Simulation summary

vdW-DF-cx run on LaCuO3 in R-3c finished: atomic volume = 11 Å³ per atom; vs measured: volume 11.54 Å³/atom (diffraction)
PBE0 run on monoclinic HfO₂, defect pair of a Sn-on-Hf substitution and a La-on-Hf substitution (remark: the host may rearrange around La_Hf–Sn_Hf(+1)) finished: E(+1/+2) - E_VBM = 0.60 eV, E(0/+1) - E_VBM = 0.69 eV